Computed values

Within LAK, Ga7N2P5 (I-4m2, #119) is found to have a CBM effective mass of 0.15 mₑ. Within r²SCAN, Mg6NbO8 (P2/c, #13) is found to have a calculated direct gap E_g^dir of 1.01 eV. ZnTiTeO6 (P-31c, #163) was studied in r2SCAN+SOC, where its r2SCAN-calculated gap including spin-orbit effects equals 2.88 eV. Within r2SCAN+SOC, bismuth ferrite (BiFeO3) (R3m, #160) is found to have a magnetic anisotropy energy density of 0.64 MJ/m³ and a MCA energy of 0.26 meV per magnetic atom. Within GGA-PBEsol, ZnAl4As4S (R3m, #160) (+1.6% isotropic strain within the (0001) plane) (remark: doubtful) is found to have an average electronic part of the relative permittivity of 8.983 and a long-wavelength index of refraction (isotropic average) of 2.997. When Ba2MgB6O12 (R-3) is measured, the optical gap is 6.97 eV (single crystal, UV transmission cut-off). Ba2MgB6O12 (R-3) was studied in r²SCAN, where its calculated E_g equals 6.10 eV. Ti3GaO (Cmcm, #63) was studied in r²SCAN, where its free-carrier plasma energy without interband screening equals 3.27 eV, its minimum Drude plasma frequency over polarization directions equals 2.01 eV, its lowest plasmon frequency equals 17.17 eV, its total solar absorptance of an opaque surface equals 44 %, its visible light transmission (VLT) through a 10 nm film equals 24 % and its width of the hyperbolic frequency range equals 0.00 eV. BaAs (Immm) was studied in r2SCAN+rVV10, where its single-crystal elastic constant C44 equals 20.5 GPa, its single-crystal elastic constant C55 equals 4.9 GPa and its single-crystal elastic constant C66 equals 6.6 GPa. Within AMSET without the carriers' screening of phonons (r2SCAN's bands fitted to HSE06's, with spin-orbit coupling), CaPb2O3 (Pnma, #62) is found to have a hole mobility at 600 K (AMSET) of 1 cm² V⁻¹ s⁻¹, an AMSET power factor S²σ at optimal hole doping at 600 K of 2.6 μW/(cm K²), a S (AMSET, p = 10¹⁹ cm⁻³, T = 600 K) of 483 μV/K, a ZT_max (p-type, T = 600 K, κ_ph assumed) of 0.14, an AMSET hole mobility along the second-best axis at 600 K of 1 cm² V⁻¹ s⁻¹ and an inverse hole lifetime due to polar phonons in the impurity-free crystal at 600 K of 577.5 per ps. Within r2SCAN+rVV10, tetragonal Ba2CaWO6(112) deposited on orthorhombic RuSb2(010) is found to have a work of separation per unit area of 0.77 J/m², a shortest film–substrate distance of 2.04 Å and an interface dipole (ID) of -1.71 eV. Te_{i} in Ba2OTe (P4/nmm, #129) was studied in DD-RSH-CAM (remark: further charges may be stable), where its (2+/+) charge transition level above the VBM equals 0.80 eV, its (2+/+) charge transition level below the CBM equals 2.40 eV, its (+/0) charge transition level above the VBM equals 0.99 eV, its (+/0) charge transition level below the CBM equals 2.21 eV, its (0/2-) charge transition level above the VBM equals 2.74 eV and its (0/2-) charge transition level below the CBM equals 0.46 eV. Within M06-HF, HfSi3C4 (Amm2, #38) (Amm2-ordered) is found to have a calculated E_g of 6.70 eV. Within r2SCAN+U, PbMn3(PO4)3 (Imma, #74) is found to have an E_hull of 0.0 meV per atom, a D_calc of 4.56 g/cm^3 and an E_form (SOC) of -2.340 eV atom⁻¹. BaPt(BO3)2 (R-3, #148) was studied in r²SCAN, where its electron Fröhlich coupling constant equals 3.83, its binding energy of the electron polaron equals 178 meV, its effective mass of the electron polaron equals 5.2 mₑ, its Fröhlich coupling constant α for holes equals 4.13, its binding energy of the hole polaron equals 195 meV and its mean longitudinal optical phonon energy equals 44 meV. Pb2VO(SeO3)3 (P21/c, #14) was studied in r2SCAN+U shifted to the HSE06 gap, where its long-wavelength refractive index equals 2.02, its high-frequency dielectric constant ε_∞ equals 4.09, its refractive index at 589 nm equals 2.07, its zero-frequency electronic birefringence Δn(0) equals 0.068, its birefringence Δn at 589 nm equals 0.074 and its constringence equals 30. Y4OsBr4 (C2/c) was studied in r2SCAN+rVV10, where its rms displacement u_rms of Br along [100] at T = 298 K equals 0.117 Å, its u_rms(Br) along b at 298 K equals 0.114 Å and its u_rms of Br along c at 298 K equals 0.119 Å. Within r2SCAN+rVV10, BaSnP2Se8 (P-3, #147) is found to have an E_hull of 84 meV per atom, an E_coh of 3.43 eV atom⁻¹, a D_calc of 4.98 g/cm^3 and an E_form (SOC) of -0.564 eV atom⁻¹. a (100)-oriented CeOsSi3 surface (I4mm, #107) (6.2-Å-thick slab) was studied in r²SCAN, where its vacuum work function equals 4.22 eV. Cu2NiGe (I4/mmm) was studied in r²SCAN, where its bulk modulus K equals 166 GPa. Fe4Ni15Cu (P4/mmm, #123) was studied in r²SCAN, where its electronic density of states at the Fermi level N(E_F) equals 0.62 per eV per atom. Within r2SCAN+U+rVV10, Cs2MoBrCl6 (P-1, #2) is found to have a hole eff. mass (5° from [011]) of 1.1 mₑ, a hole effective mass at 3° from the a* axis of 4.7 mₑ and a hole eff. mass (8° from [01−1]) of 7.6 mₑ. Within r²SCAN, AcBeThN3 (P21/m) is found to have a mean atoms-in-molecules (AIM) charge on Be of 1.69 e, a mean atoms-in-molecules (AIM) charge on Ac of 2.02 e, a mean atoms-in-molecules (AIM) charge on Th of 2.38 e and a mean atoms-in-molecules (AIM) charge on N of -2.03 e. hexagonal NbN(10-12) deposited on cubic LaP(100) was studied in r2SCAN+rVV10 (remark: this method failed a lab check: work of separation), where its work of separation per unit area equals 2.52 J/m². Hf2N2Se (P-3m1) was studied in r²SCAN, where its u_rms of Hf along c at 298 K equals 0.058 Å, its √⟨u_⊥c²⟩ of Hf at 298 K equals 0.055 Å, its u_rms of N along c at 298 K equals 0.064 Å, its √⟨u_⊥c²⟩ of N at 298 K equals 0.065 Å, its u_rms of Se along c at 298 K equals 0.068 Å and its √⟨u_⊥c²⟩ of Se at 298 K equals 0.075 Å.